{"compound": "SrSn2As2", "space_group": "R-3m", "system": "electrons", "method": "r²SCAN + spin-orbit coupling", "remark": "The undoped crystal's own electrons and holes change the coefficient by 10 μV/K or more up to 10¹⁹ per cm³ at 300 K, up to 10²⁰ at 600 K and up to 10²⁰ at 900 K, and the second set's often at heavier doping and lower temperature too. Those values hang on the gap, and on giving electrons and holes the same relaxation time. r2SCAN usually makes a gap too narrow. HSE06 gives these bands a gap of 0.03 eV", "Seebeck coefficient S at T = 600 K and doping concentration 1e+18 cm⁻³ [uV/K]": -93, "Seebeck coefficient S at T = 600 K and doping concentration 1e+19 cm⁻³ [uV/K]": -131, "Seebeck coefficient S at T = 600 K and doping concentration 1e+20 cm⁻³ [uV/K]": -200, "Seebeck coefficient S at T = 600 K and doping concentration 1e+21 cm⁻³ [uV/K]": -70}
{"compound": "La8IrPd2", "space_group": "C2/m", "method": "r²SCAN", "resistivity–mean free path product along the worst axis [×10⁻¹⁶ Ω m²]": 32.2, "transport spin polarization [%]": 9}
{"compound": "Rh₃Zn₂Ge₂ (rhodium zinc germanide)", "space_group": "#166", "method": "r²SCAN", "ε2 at 0.5 eV excluding the intraband (Drude) term": 59, "ε2 at 0.75 eV excluding the intraband (Drude) term": 25, "ε2 at 1 eV excluding the intraband (Drude) term": 15, "ε2 at 1.25 eV excluding the intraband (Drude) term": 12, "ε2 at 1.5 eV excluding the intraband (Drude) term": 21, "ε2 at 2 eV excluding the intraband (Drude) term": 20}
{"compound": "alpha-W₂GdKO₈", "method": "r²SCAN", "modulus of rigidity [GPa]": 44.6, "elastic modulus (E) [GPa]": 116, "Poisson coefficient": 0.31, "density ρ [g/cm3]": 7.14, "bulk modulus of elasticity [GPa]": 97.9, "universal elastic anisotropy (AU)": 0.60, "measured": "density 7.27 g/cm³ (single crystal)"}
{"compound": "La-Ga-Al compound La₃Ga₄Al₂", "space_group": "#12", "method": "r²SCAN", "C44 [GPa]": 58.7, "C55 [GPa]": 49.1, "C66 [GPa]": 57.7, "C15 [GPa]": -13.9, "C25 [GPa]": -1.4, "C35 [GPa]": -12.5}
{"compound": "CrMnSb₂ (chromium manganese antimonide)", "space_group": "#164", "method": "r²SCAN", "B0 [GPa]": 66}
{"compound": "Y3C2Bi", "space_group": "P63/mmc", "method": "r²SCAN", "wavelength of the reflectance dip [nm]": 400, "reflectance at the dip [%]": 37}
{"compound": "MoNa₃O₃N", "space_group": "#31", "method": "r²SCAN", "volume [Å³/atom]": 15.7, "measured": "volume 15.96 Å³/atom (diffraction)"}